Computed values

[optB86b-vdW] rutile GeO2 (P42/mnm), +1.5% biaxial strain in the (001) plane: energy relative to the unstrained cell = 4.194 meV/atom, mean in-plane stress, positive in tension = 4.895 GPa
[r2SCAN] α-WB (I41/amd): calculated band gap = 0.0 eV [observed: band gap = 0 eV (a metal, no gap)]
[PBE0@PBE] chalcopyrite-type LiPN2, pressure: 20 GPa: calculated band gap = 5.6 eV
[r²SCAN+U+rVV10] Mn(BF4)F2 (P21): calculated least direct gap = 1.70 eV
[r2SCAN] SrTiO3 (I4cm): density = 5.10 g/cm³, cohesive energy = 6.45 eV/atom [observed: SrTiO3 (Pm-3m): density = 5.123 g/cm³ (298 K)]
[Tersoff (force field)] cubic gallium arsenide, under uniaxial strain of -1.5% in the [110] direction: energy relative to the unstrained cell = 1.634 meV/atom, uniaxial stress, positive in tension = -1.554 GPa
[PBEsol on HSE06 bands+SOC] 2H-zinc sulphide: hole mobility at 300 K (in the basal plane) = 46.00 cm²/(V s), hole mobility at 300 K (along c) = 30.84 cm²/(V s), hole mobility at 300 K (in the strained plane, on average) = 46.00 cm²/(V s), hole mobility at 300 K (normal to the strained plane) = 30.84 cm²/(V s) [observed: ZnS (cubic, F-43m): hole mobility = 0.001 m²/(V s), or 10 cm²/(V s) (298 K); ZnS (phase not stated): hole mobility = 10 cm²/(V s) (300 K, high-purity), hole mobility = 10 cm²/(V s) (300 K, high purity)]
[r2SCAN] Na2MnFeF6 (P4/mbm): largest spin moment on one atom = 4.590 μB
[r²SCAN+rVV10] CsCl-type VRu: formation energy = -0.3 eV per atom
[HSEsol] CsPbTaO4 (Pnma): calculated least direct gap = 5.09 eV, calculated band gap with spin-orbit coupling = 4.74 eV, density = 6.94 g/cm³, energy above competing phases = 115 meV/atom
[PBEsol] Ti2CS (P63/mmc), pressure: 5 GPa: volume = 12 Å³ per atom [observed: Ti2CS (P63/mmc) at ambient pressure: volume = 12.49 Å³/atom (diffraction)]
[r2SCAN] Cu2GaTe2I (I-4m2): least direct gap in r2SCAN, from whose bands the model starts = 0.47 eV
[PBE0] Y2O2Se (I4/mmm): band gap by PBE0 = 3.66 eV
[rev-vdW-DF2] PdAu2TiO6 (P-1): density = 8.97 g/cm³, energy above competing phases = 143 meV/atom
[PBEsol] VP2 (P6/mmm): calculated band gap = 0.0 eV
[PBE] TiC metal gate on 2.1 nm HfO2 over a 0.7 nm SiO2 interfacial layer (3 C incorporated in the O plane, 3 Hf and 1 Ta in the contact plane): threshold voltage = 0.346 V, log10 of the gate leakage = -5.50 A/cm², channel charge = 4.98 10¹²/cm², effective work function = 4.55 eV, work of separation = 8.79 J/m²